DFT results

Within r2SCAN+U, SrNbV₂O₈ in P3̄m1, trigonal is found to have an E_hull of 91 meV atom⁻¹, an electronic DOS g(EF) of 0.15 per eV per atom, an unrenormalized Sommerfeld coefficient γ0 of 4.3 mJ/(mol K²) and a theoretical density of 3.74 g/cm³.
Within r²SCAN, CoRh₅Zn₄ in P4/mmm, tetragonal is found to have an E_hull of 4 meV atom⁻¹, an atomization energy per atom of 4.13 eV/atom, an electronic DOS g(EF) of 0.47 per eV per atom, an unrenormalized Sommerfeld coefficient γ0 of 11.1 mJ/(mol K²) and a theoretical density of 10.46 g/cm³.
Rb₃Ag₂RhCl₉ in P3̄m1, trigonal was studied in r2SCAN+rVV10, where its E_hull equals 19 meV atom⁻¹, its atomization energy per atom equals 3.18 eV/atom, its electronic DOS g(EF) equals 0.19 per eV per atom, its unrenormalized Sommerfeld coefficient γ0 equals 6.6 mJ/(mol K²) and its theoretical density equals 3.93 g/cm³.
RbAuBr2Cl2 in C2/c was studied in r2SCAN+rVV10, where its vibrational contribution to the entropy at 50 K equals 60.0 J/(mol K), its vibrational contribution to the entropy at 100 K equals 125.4 J/(mol K), its vibrational contribution to the entropy at 200 K equals 212.4 J/(mol K), its vibrational contribution to the entropy at 298 K equals 268.2 J/(mol K), its vibrational contribution to the entropy at 600 K equals 370.2 J/(mol K) and its vibrational contribution to the entropy at 1000 K equals 446.4 J/(mol K).
europium fluorochloride (EuClF) in P4/nmm, tetragonal was studied in r²SCAN, where its vibrational contribution to the entropy at 50 K equals 11.1 J/(mol K), its vibrational contribution to the entropy at 100 K equals 34.5 J/(mol K), its vibrational contribution to the entropy at 200 K equals 73.8 J/(mol K), its vibrational contribution to the entropy at 298 K equals 101.1 J/(mol K), its vibrational contribution to the entropy at 600 K equals 151.5 J/(mol K) and its vibrational contribution to the entropy at 1000 K equals 189.3 J/(mol K).
Ti₄ZrC₄ in I4/m, tetragonal was studied in PBEsol+DMFT, where its Sommerfeld coefficient equals 5.706 mJ/(mol K²).
Within r²SCAN, La2RuOsP2O2 in P-4m2 is found to have an E_hull of 0.0 meV atom⁻¹, an atomization energy per atom of 6.52 eV/atom, an electronic DOS g(EF) of 0.20 per eV per atom, an unrenormalized Sommerfeld coefficient γ0 of 3.84 mJ/(mol K²), a theoretical density of 7.88 g/cm³ and a SOC-corrected formation energy of -2.169 eV/atom.
Within r²SCAN, LiTaO₂ in P6₃/mmc, hexagonal is found to have a constant-volume heat capacity at 50 K of 5.2 J/(mol K), a constant-volume heat capacity at 100 K of 22.0 J/(mol K), a constant-volume heat capacity at 200 K of 56.4 J/(mol K), a constant-volume heat capacity at 298 K of 75.2 J/(mol K), a constant-volume heat capacity at 600 K of 92.4 J/(mol K) and a constant-volume heat capacity at 1000 K of 97.2 J/(mol K).
amorphous TiTaZrOx (Ti:Ta:Zr = 50:26:24) was studied in r2SCAN+rVV10 (remark: a learned potential made the glass), where its vibrational entropy at 300 K equals 2.18 k_B per atom and its zero-point vibrational energy (ZPVE) equals 72.9 meV atom⁻¹.
Within r2SCAN+rVV10, amorphous AlSiTiOx (Al:Si:Ti = 60:22:18) (remark: a learned potential made the glass) is found to have a vibrational entropy at 300 K of 1.71 k_B per atom and a zero-point vibrational energy (ZPVE) of 91.3 meV atom⁻¹.
W3Ta2TiAl2 in Pm was studied in PBEsol+DMFT, where its Sommerfeld coefficient equals 19.192 mJ/(mol K²).
LiThPt in P4/nmm, tetragonal was studied in r²SCAN, where its E_hull equals 0.0 meV atom⁻¹, its atomization energy per atom equals 5.31 eV/atom, its electronic DOS g(EF) equals 0.39 per eV per atom, its unrenormalized Sommerfeld coefficient γ0 equals 2.76 mJ/(mol K²), its theoretical density equals 10.95 g/cm³ and its SOC-corrected formation energy equals -0.901 eV/atom.
Within r2SCAN+rVV10, ZrSnO₃ in R3̄, rhombohedral is found to have a constant-volume heat capacity at 50 K of 19.5 J/(mol K), a constant-volume heat capacity at 100 K of 45.5 J/(mol K), a constant-volume heat capacity at 200 K of 82.5 J/(mol K), a constant-volume heat capacity at 298 K of 100.5 J/(mol K), a constant-volume heat capacity at 600 K of 117.5 J/(mol K) and a constant-volume heat capacity at 1000 K of 122.0 J/(mol K).
Within r²SCAN, Mn₃CoIr₁₂ in P4/mmm, tetragonal is found to have an E_hull of 30 meV atom⁻¹, an atomization energy per atom of 6.41 eV/atom, an electronic DOS g(EF) of 0.87 per eV per atom, an unrenormalized Sommerfeld coefficient γ0 of 33.0 mJ/(mol K²), a theoretical density of 18.99 g/cm³ and a SOC-corrected formation energy of -0.175 eV/atom.
Ba4Cu6F19 in I23 was studied in r2SCAN+U, where its E_hull equals 25 meV atom⁻¹, its electronic DOS g(EF) equals 0.24 per eV per atom, its unrenormalized Sommerfeld coefficient γ0 equals 16.5 mJ/(mol K²) and its theoretical density equals 5.15 g/cm³.
SrRhP in P2₁/c, monoclinic was studied in r²SCAN, where its E_hull equals 40 meV atom⁻¹, its atomization energy per atom equals 4.65 eV/atom, its electronic DOS g(EF) equals 0.33 per eV per atom, its unrenormalized Sommerfeld coefficient γ0 equals 2.31 mJ/(mol K²) and its theoretical density equals 5.68 g/cm³.
Within r²SCAN, Ca₂MnAlSe₅ in Cmc2₁, orthorhombic is found to have a constant-volume heat capacity at 50 K of 79.2 J/(mol K), a constant-volume heat capacity at 100 K of 151.2 J/(mol K), a constant-volume heat capacity at 200 K of 198.9 J/(mol K), a constant-volume heat capacity at 298 K of 211.5 J/(mol K), a constant-volume heat capacity at 600 K of 221.4 J/(mol K) and a constant-volume heat capacity at 1000 K of 223.2 J/(mol K).
SrAu₁₁Ga in C2/m, monoclinic was studied in r²SCAN, where its E_hull equals 7 meV atom⁻¹, its atomization energy per atom equals 3.50 eV/atom, its electronic DOS g(EF) equals 0.25 per eV per atom, its unrenormalized Sommerfeld coefficient γ0 equals 7.5 mJ/(mol K²), its theoretical density equals 15.48 g/cm³ and its SOC-corrected formation energy equals -0.252 eV/atom.
Within r2SCAN+U, ferrous pyrophosphate (Fe₂P₂O₇) in P2₁/c, monoclinic is found to have a vibrational contribution to the entropy at 50 K of 12 J/(mol K), a vibrational contribution to the entropy at 100 K of 47 J/(mol K), a vibrational contribution to the entropy at 200 K of 122 J/(mol K), a vibrational contribution to the entropy at 298 K of 187 J/(mol K), a vibrational contribution to the entropy at 600 K of 336 J/(mol K) and a vibrational contribution to the entropy at 1000 K of 463 J/(mol K).
Within PET-OMAD-S (machine-learned potential), PtS in P42/mmc is found to have an αV/3 (300 K) of 7.712 ppm/°C, a thermodynamic Grüneisen parameter γth at 300 K of 1.444, a heat capacity at 300 K under constant pressure of 44.06 J/(mol K) and an entropy (298.15 K) of 59.68 J/(mol K). Experimentally, PtS (P42/mmc) has a heat capacity of 43.4 J/(mol K) (298.15 K, evaluated table of thermochemical data) and a standard entropy of 55.06 J/(mol K) (298.15 K, third-law entropy from heat capacity).
Within PBEsol+DMFT, ε-tricobalt nitride (Co3N) ((101̄0) plane strained biaxially by -1.6%) is found to have a Sommerfeld coefficient of 40.08 mJ/(mol K²).
CsAgF3 in I4/mcm was studied in r²SCAN, where its vibrational contribution to the entropy at 50 K equals 24.5 J/(mol K), its vibrational contribution to the entropy at 100 K equals 66.5 J/(mol K), its vibrational contribution to the entropy at 200 K equals 132.0 J/(mol K), its vibrational contribution to the entropy at 298 K equals 176.5 J/(mol K), its vibrational contribution to the entropy at 600 K equals 260.0 J/(mol K) and its vibrational contribution to the entropy at 1000 K equals 323.0 J/(mol K).
Ca₅In₂Ge in I4/mcm, tetragonal was studied in r²SCAN, where its E_hull equals 116 meV atom⁻¹, its atomization energy per atom equals 2.86 eV/atom, its electronic DOS g(EF) equals 0.65 per eV per atom, its unrenormalized Sommerfeld coefficient γ0 equals 12.32 mJ/(mol K²) and its theoretical density equals 3.36 g/cm³.
Within r²SCAN, Co6Zn5Ge in P2/m is found to have an E_hull of 85 meV atom⁻¹, an atomization energy per atom of 3.28 eV/atom, an electronic DOS g(EF) of 0.29 per eV per atom, an unrenormalized Sommerfeld coefficient γ0 of 8.3 mJ/(mol K²) and a theoretical density of 8.51 g/cm³.
Within PBEsol+DMFT, ordered Zr₀.₅Ti₀.₅Co in Fm3̄m, cubic is found to have a Sommerfeld coefficient of 10.282 mJ/(mol K²).
Within PBEsol+DMFT, NbAgCo₃Ni in R3m, rhombohedral is found to have a Sommerfeld coefficient of 46.650 mJ/(mol K²).
Within r²SCAN, Ta₂S in Pbcm, orthorhombic is found to have a vibrational contribution to the entropy at 50 K of 8.7 J/(mol K), a vibrational contribution to the entropy at 100 K of 30.0 J/(mol K), a vibrational contribution to the entropy at 200 K of 67.2 J/(mol K), a vibrational contribution to the entropy at 298 K of 93.3 J/(mol K), a vibrational contribution to the entropy at 600 K of 143.4 J/(mol K) and a vibrational contribution to the entropy at 1000 K of 180.9 J/(mol K).
Within r2SCAN+rVV10, LaCo in R3̄m, rhombohedral is found to have an E_hull of 54 meV atom⁻¹, an atomization energy per atom of 4.61 eV/atom, an electronic DOS g(EF) of 0.73 per eV per atom, an unrenormalized Sommerfeld coefficient γ0 of 3.42 mJ/(mol K²) and a theoretical density of 6.52 g/cm³.
BaAgAs in P6₃/mmc, hexagonal was studied in r2SCAN+rVV10, where its vibrational contribution to the entropy at 50 K equals 22.5 J/(mol K), its vibrational contribution to the entropy at 100 K equals 58.2 J/(mol K), its vibrational contribution to the entropy at 200 K equals 104.7 J/(mol K), its vibrational contribution to the entropy at 298 K equals 133.5 J/(mol K), its vibrational contribution to the entropy at 600 K equals 185.1 J/(mol K) and its vibrational contribution to the entropy at 1000 K equals 223.2 J/(mol K).
Ag₂AuTe₂ in C2/m, monoclinic was studied in r2SCAN+rVV10, where its E_hull equals 84 meV atom⁻¹, its atomization energy per atom equals 3.03 eV/atom, its electronic DOS g(EF) equals 0.30 per eV per atom, its unrenormalized Sommerfeld coefficient γ0 equals 3.55 mJ/(mol K²), its theoretical density equals 9.22 g/cm³ and its SOC-corrected formation energy equals 0.015 eV/atom.
Fe₅SnAl₄ in P4/mmm, tetragonal (lattice parameters set to Fe₅GaAl₄ values) was studied in PBEsol+DMFT, where its Sommerfeld coefficient equals 46.88 mJ/(mol K²).
Within r²SCAN, lutetium tungstate (Lu₂W₃O₁₂) in Pbcn, orthorhombic is found to have a constant-volume heat capacity at 50 K of 95 J/(mol K), a constant-volume heat capacity at 100 K of 180 J/(mol K), a constant-volume heat capacity at 200 K of 274 J/(mol K), a constant-volume heat capacity at 298 K of 320 J/(mol K), a constant-volume heat capacity at 600 K of 384 J/(mol K) and a constant-volume heat capacity at 1000 K of 408 J/(mol K).